Simulation summary

crystal  symmetry  system  method  remark  result  measured
amorphous Al50Si34B16 oxide  -  -  r2SCAN+rVV10  a learned potential made the glass  vibrational contribution to the entropy at 300 K 1.65 k_B per atom; zero-point energy 102 meV atom⁻¹  -
Ta2RuPt intermetallic  C2/m  -  r²SCAN  -  energy above the hull (EAH) 71 meV atom⁻¹; cohesive energy (E_coh) 7.46 eV per atom; density of states at the Fermi energy 0.69 per eV per atom; unrenormalised electronic heat capacity coefficient 6.44 mJ/(mol K²); ρ_calc 17.01 g/cm^3; formation energy per atom including spin-orbit coupling -0.493 eV per atom  -
VS  P-6m2  -  PET-OMAD-S (machine-learned potential)  -  wavenumber of the lowest-lying optical phonon at the Brillouin zone centre (negative if imaginary) 398.5 cm⁻¹; mean linear expansion coefficient α at 300 K 8.875 10⁻⁶/K; in-plane (⊥ c) coefficient of linear thermal expansion at 300 K 8.725 10⁻⁶/K; linear thermal expansion coefficient parallel to the c axis at 300 K 9.175 10⁻⁶/K; average Grüneisen parameter at 300 K 1.667; constant-pressure heat capacity (Cp) at 300 K 42.40 J/(mol K)  -
Ti3Co2Ga3  P-62m  (10-10) surface, 5.7 Å film  PBEsol+DMFT  -  Sommerfeld parameter γ 19.512 mJ/(mol K²)  -
Pd4Pt  I4/m  -  r²SCAN  -  energy above the hull (EAH) 4 meV atom⁻¹; cohesive energy (E_coh) 4.43 eV per atom; density of states at the Fermi energy 1.29 per eV per atom; unrenormalised electronic heat capacity coefficient 15.20 mJ/(mol K²); ρ_calc 13.73 g/cm^3; formation energy per atom including spin-orbit coupling -0.020 eV per atom  -
LaNiC (lanthanum nickel carbide)  P4_2/mmc  -  r2SCAN, quasi-harmonic to first order, at constant pressure, with the electrons' part, if any  -  heat capacity at constant pressure at 300 K (r2SCAN) 63.6 J/(mol K)  -
Ti5Ge3N  P63/mcm  -  r²SCAN  -  energy above the hull (EAH) 0.0 meV atom⁻¹; cohesive energy (E_coh) 5.48 eV per atom; density of states at the Fermi energy 0.51 per eV per atom; unrenormalised electronic heat capacity coefficient 10.71 mJ/(mol K²); ρ_calc 6.14 g/cm^3  -
RbNaMo2O4 (rubidium sodium molybdenum oxide)  R-3m  -  harmonic phonons (r2SCAN+U, with PBEsol+U's Born charges)  -  vibrational heat capacity Cv at 298 K from r2SCAN+U harmonic phonons 164.0 J/(mol K)  -
ZrCr2 intermetallic  Cmcm  -  r²SCAN  -  energy above the hull (EAH) 127 meV atom⁻¹; cohesive energy (E_coh) 4.09 eV per atom; density of states at the Fermi energy 0.75 per eV per atom; unrenormalised electronic heat capacity coefficient 5.34 mJ/(mol K²); ρ_calc 6.50 g/cm^3  ZrCr2 (phase not stated): density 6.8 g/cm³
NiPt intermetallic  P2/m  -  r²SCAN  -  energy above the hull (EAH) 30 meV atom⁻¹; cohesive energy (E_coh) 5.27 eV per atom; density of states at the Fermi energy 0.58 per eV per atom; unrenormalised electronic heat capacity coefficient 2.72 mJ/(mol K²); ρ_calc 15.8 g/cm^3; formation energy per atom including spin-orbit coupling -0.092 eV per atom  NiPt (P4/mmm): formation enthalpy -19 kJ/mol, or -0.096 eV/atom (298 K, calorimetry); Pt0.5Ni0.5 (alloy, disordered fcc, Fm-3m): Sommerfeld coefficient 12.81 mJ/(mol K²) (polycrystal, disordered, low-temperature specific heat)
elpasolite Rb2NaFeF6  -  -  r2SCAN+U  -  CV,m at 50 K 63 J/(mol K); CV,m at 100 K 132 J/(mol K); CV,m at 200 K 197 J/(mol K); CV,m at 298 K 222 J/(mol K); CV,m at 600 K 242 J/(mol K); CV,m at 1000 K 247 J/(mol K)  -
LiSr2Be(B2O5)(BO3)  P2_1/c  -  r²SCAN  -  CV,m at 50 K 39 J/(mol K); CV,m at 100 K 99 J/(mol K); CV,m at 200 K 177 J/(mol K); CV,m at 298 K 231 J/(mol K); CV,m at 600 K 314 J/(mol K); CV,m at 1000 K 348 J/(mol K)  -
Co3Cu intermetallic  Immm  -  PBEsol+DMFT  -  Sommerfeld parameter γ 102.04 mJ/(mol K²)  -
TiMoCN  P-3m1  -  PBEsol+DMFT  -  Sommerfeld parameter γ 12.008 mJ/(mol K²)  -
PbCu2CdTe3S  Cm  -  r2SCAN+rVV10, harmonic, at constant volume  -  isochoric heat capacity at 298 K from r2SCAN harmonic lattice dynamics 192.0 J/(mol K)  -
tricobalt tetraoxide (Co3O4)  Fd-3m  -  r2SCAN+U  -  phonon contribution to the entropy (T = 50 K) 2.8 J/(mol K); phonon contribution to the entropy (T = 100 K) 14.7 J/(mol K); phonon contribution to the entropy (T = 200 K) 53.9 J/(mol K); phonon contribution to the entropy (T = 298 K) 94.5 J/(mol K); phonon contribution to the entropy (T = 600 K) 193.2 J/(mol K); phonon contribution to the entropy (T = 1000 K) 277.2 J/(mol K)  standard entropy 27.3 cal/(mol K)